First-principles data

Lu5Ge3 in P63/mcm by DFT (r2SCAN) -> formation energy -0.87 eV/atom; vs experiment: formation enthalpy -745 kJ/mol (at 298 K)
Sr2PdGa3 in Pmm2 by DFT (r2SCAN) -> states at the Fermi level 0.57 per eV per atom
LaYO2(CN2) in P3m1 by DFT (r2SCAN) (remark: signs depend on the cell's orientation) -> Pockels coefficient (r22) 0.93 pm/V, Pockels coefficient (r51) -0.85 pm/V, Pockels coefficient (r13) 0.40 pm/V, Pockels coefficient (r33) 0.08 pm/V
SrCuTeO6 in P312, neutral Li interstitial defect (Li_i), 27-atom supercell by hybrid DFT (HSE06) -> net spin moment of the cell 4 μB
C24H26N2O14Zn2 in P-1 by hybrid DFT (HSE06) -> computed band gap 2.42 eV
Ni3Cu3Te in Amm2 by DFT (r2SCAN) -> volume 14.1 Å³/atom
K2Hg3Ge2Se8 in Aea2 by r2SCAN+rVV10 -> computed band gap 1.16 eV
Nb3MoMn2 in P4/mmm by DFT (r2SCAN) -> log moment slope with log volume 2.79, hydrostatic bulk modulus 139 GPa